DFT results

Crystal, Symmetry, Theory, Result, measured
Cs3F6Tm, P-1, r2SCAN shifted to the HSE06 gap, n(0) 1.48; high-frequency dielectric constant 2.18; refractive index n (λ = 589 nm) 1.49; long-wavelength birefringence 0.002; birefringence Δn at 589 nm 0.002; constringence 85, -
scheelite-type IO4Rb, -, r2SCAN shifted to the HSE06 gap, n(0) 1.69; high-frequency dielectric constant 2.85; refractive index n (λ = 589 nm) 1.72; long-wavelength birefringence 0.006; birefringence Δn at 589 nm 0.005; constringence 34, "refractive index = 1.603 (powder, at 589 nm, in the basal plane, grain immersion in white light)"
AsCaO6Ta, P-31c, r2SCAN shifted to the HSE06 gap, n(0) 1.92; high-frequency dielectric constant 3.68; refractive index n (λ = 589 nm) 1.95; long-wavelength birefringence 0.131; birefringence Δn at 589 nm 0.143; constringence 37, -
BiMg2MnO6, R3, r2SCAN+U shifted to the HSE06 gap, n(0) 2.52; high-frequency dielectric constant 6.34; refractive index n (λ = 589 nm) 2.94; long-wavelength birefringence 0.002; birefringence Δn at 589 nm 0.086; direct optical absorption onset E_onset at 1 μm⁻¹ 2.27 eV, -
GaLa2MnO6, P21/c, r2SCAN+U shifted to the HSE06 gap, n(0) 2.14; high-frequency dielectric constant 4.58; refractive index n (λ = 589 nm) 2.21; long-wavelength birefringence 0.124; birefringence Δn at 589 nm 0.130; direct optical absorption onset E_onset at 1 μm⁻¹ 2.96 eV, -
PbSe, P63/mmc, r2SCAN+rVV10 shifted to the HSE06 gap, n(0) 3.21; high-frequency dielectric constant 10.3; refractive index n (λ = 589 nm) 4.18; long-wavelength birefringence 0.667; birefringence Δn at 589 nm 1.645; direct optical absorption onset E_onset at 1 μm⁻¹ 1.63 eV, "PbSe (Fm-3m): refractive index = 4.59 (at 3000 nm, average of several specimens, reflection); PbSe (cubic): electronic permittivity = 22.9 (high-frequency limit)"
C13H17NO, P21, r2SCAN+rVV10 shifted to the HSE06 gap, n(0) 1.70; high-frequency dielectric constant 2.89; refractive index n (λ = 589 nm) 1.73; long-wavelength birefringence 0.140; birefringence Δn at 589 nm 0.152; constringence 31, -
BiCaLaO6Sr, P-4n2, r2SCAN shifted to the HSE06 gap, n(0) 1.99; high-frequency dielectric constant 3.98; refractive index n (λ = 589 nm) 2.04; long-wavelength birefringence 0.059; birefringence Δn at 589 nm 0.061; constringence 28, -
FeSbTcTi, F-43m, r2SCAN shifted to the HSE06 gap, n(0) 4.45; high-frequency dielectric constant 19.8; refractive index n (λ = 589 nm) 5.42; direct optical absorption onset E_onset at 1 μm⁻¹ 1.78 eV; computed onset–gap separation (E_onset − E_gap) 0.45 eV; direct optical absorption onset E_onset at 10 μm⁻¹ 2.30 eV, -
stannite Cu2ZnGeS4, I-42m, r2SCAN shifted to the HSE06 gap, n(0) 2.67; high-frequency dielectric constant 7.14; refractive index n (λ = 589 nm) 2.99; long-wavelength birefringence 0.129; birefringence Δn at 589 nm 0.339; direct optical absorption onset E_onset at 1 μm⁻¹ 1.68 eV, "Cu2ZnGeS4 (I-4): refractive index = 2.65 (at 886 nm, variable-angle spectroscopic ellipsometry); Cu2ZnGeS4 (phase not stated): electronic permittivity = 6.3 (Sellmeier extrapolation to infinite wavelength, spectroscopic ellipsometry)"
Cl8HgNa3Tl3, R-3m, r2SCAN+rVV10 shifted to the HSE06 gap, n(0) 1.87; high-frequency dielectric constant 3.48; refractive index n (λ = 589 nm) 1.92; long-wavelength birefringence 0.052; birefringence Δn at 589 nm 0.058; constringence 24, -
La3CoGa2O9, P-3m1, r2SCAN+U shifted to the HSE06 gap, n(0) 2.17; high-frequency dielectric constant 4.71; refractive index n (λ = 589 nm) 2.22; long-wavelength birefringence 0.004; birefringence Δn at 589 nm 0.004; constringence 31, -
CeLi3Np2Se6, C2/m, r2SCAN shifted to the HSE06 gap, n(0) 2.52; high-frequency dielectric constant 6.37; refractive index n (λ = 589 nm) 3.11; long-wavelength birefringence 0.316; birefringence Δn at 589 nm 1.057; direct optical absorption onset E_onset at 1 μm⁻¹ 2.03 eV, -
C11H12O5, P1, r2SCAN+rVV10 shifted to the HSE06 gap, n(0) 1.71; high-frequency dielectric constant 2.94; refractive index n (λ = 589 nm) 1.75; long-wavelength birefringence 0.308; birefringence Δn at 589 nm 0.338; constringence 30, -
Ba2Mn2O13PSi2Ti, P-1, r2SCAN+U shifted to the HSE06 gap, n(0) 1.90; high-frequency dielectric constant 3.61; refractive index n (λ = 589 nm) 1.78; long-wavelength birefringence 0.146; birefringence Δn at 589 nm 0.869; direct optical absorption onset E_onset at 1 μm⁻¹ 1.64 eV, -
antifluorite K2ReBr6, Fm-3m, r2SCAN+rVV10 shifted to the HSE06 gap, n(0) 1.99; high-frequency dielectric constant 3.97; refractive index n (λ = 589 nm) 2.10; direct optical absorption onset E_onset at 1 μm⁻¹ 3.03 eV; computed onset–gap separation (E_onset − E_gap) 0.52 eV; direct optical absorption onset E_onset at 10 μm⁻¹ 3.07 eV, -